DFT results

Q: What does HSE06 give for zinc-blende CuCl (F-43m)?
A: The theoretical least direct gap is 2.41 eV and the theoretical band gap with spin-orbit coupling is 2.34 eV.
Experiment gives CuCl (F-43m) a band gap of 3.4 eV (direct) and a band gap of 3.4 eV.

Task: estimate the HSE06 result for tetragonal cadmium telluromolybdate (CdMoTeO<sub>6</sub>) (P-42<sub>1</sub>m, No. 113).
Answer: theoretical least direct gap 4.41 eV, theoretical band gap with spin-orbit coupling 4.28 eV and theoretical least direct gap with spin-orbit coupling 4.37 eV
Measurements on CdMoTeO6 (P-421m) find a band gap of 3.59 eV (tetragonal).

Task: estimate the HSE06+D3 result for rhombohedral BiSbTeSe<sub>2</sub> (R3m, No. 160).
Answer: theoretical least direct gap 0.52 eV
As measured, BiSbTeSe2 (tetradymite solid solution, R-3m) has a band gap of 0.3 eV (77 K, scanning tunneling spectroscopy).

Task: estimate the GW (G0W0 from r2SCAN) result for rhombohedral ordered Mg<sub>0.5</sub>Hg<sub>0.5</sub>Te (R3m, No. 160).
Answer: theoretical least direct gap 1.19 eV, quasiparticle weight at valence top 0.74, quasiparticle weight at conduction bottom 0.76, theoretical band gap with spin-orbit coupling 0.96 eV and theoretical least direct gap with spin-orbit coupling 0.96 eV

Q: What does HSE06 give for cubic calcium yttrium arsenide (Ca<sub>3</sub>YAs<sub>3</sub>) (P2<sub>1</sub>3, No. 198)?
A: The theoretical least direct gap is 1.72 eV and the theoretical band gap with spin-orbit coupling is 1.56 eV.

Q: What does r2SCAN give for monoclinic lithium thallium bismuth oxide (Li<sub>4</sub>TlBiO<sub>6</sub>) (C2, No. 5)?
A: The theoretical least direct gap is 2.05 eV and the theoretical band gap with spin-orbit coupling is 1.87 eV.

Q: What does HSE06 give for triclinic C<sub>6</sub>H<sub>8</sub>Cu<sub>2</sub>I<sub>2</sub>N<sub>2</sub> (P-1, No. 2)?
A: The theoretical least direct gap is 3.01 eV, the theoretical band gap with spin-orbit coupling is 2.85 eV and the theoretical least direct gap with spin-orbit coupling is 2.94 eV.

Task: estimate the HSE06 result for triclinic Y<sub>2</sub>MoO<sub>4</sub>(SeO<sub>3</sub>)<sub>2</sub> (P-1, No. 2).
Answer: theoretical least direct gap 4.46 eV and theoretical band gap with spin-orbit coupling 4.42 eV